Computed values

ordered CuAlTe₀.₅S₁.₅ (C2), copper monovacancy (VCu), at the chemical potential limit most favorable to the defect / r²SCAN with HSE06 band edges / E_form (EF at midgap) -0.03 eV
HLiNd₂O₃ (Immm) / DFT-r2SCAN / rms displacement u_rms of O along [100] at T = 298 K 0.085 angstrom / √⟨u_b²⟩ of O at 298 K 0.078 angstrom / root-mean-square displacement of oxygen along the c axis at 298 K 0.073 angstrom / rms displacement u_rms of H along [100] at T = 298 K 0.115 angstrom / √⟨u_b²⟩ of H at 298 K 0.138 angstrom / root-mean-square displacement of hydrogen along the c axis at 298 K 0.170 angstrom
Ca2PdGe3 (P6/mmm) / DFT-r2SCAN / Ge–Ge nearest-neighbor distance 2.45 angstrom / Pd–Ge nearest-neighbor distance 2.45 angstrom / Ca–Ge nearest-neighbor distance 3.23 angstrom / Ca–Pd nearest-neighbor distance 3.23 angstrom
YO2 (P42/mnm) / BLYP / volume 16.5 Å³/atom; vs expt.: YO2 (P21/c): volume = 17.16 Å³/atom (diffraction)